Calculations on U₉C₃P₂S₄ (P-3m1) (pH: 7) with a Pourbaix diagram (r2SCAN, with tabulated energies of ions and oxides) yield a Gibbs free energy relative to the stable Pourbaix phases at 0 V and pH 7 of 2.25 eV/atom, a dissolved plus gaseous atom fraction on an O- and H-free basis (pH = 7, E = 0 V) of 50 % and a volume ratio of oxygen-containing solid products to the parent phase at pH 7 and 0 V of 1.0.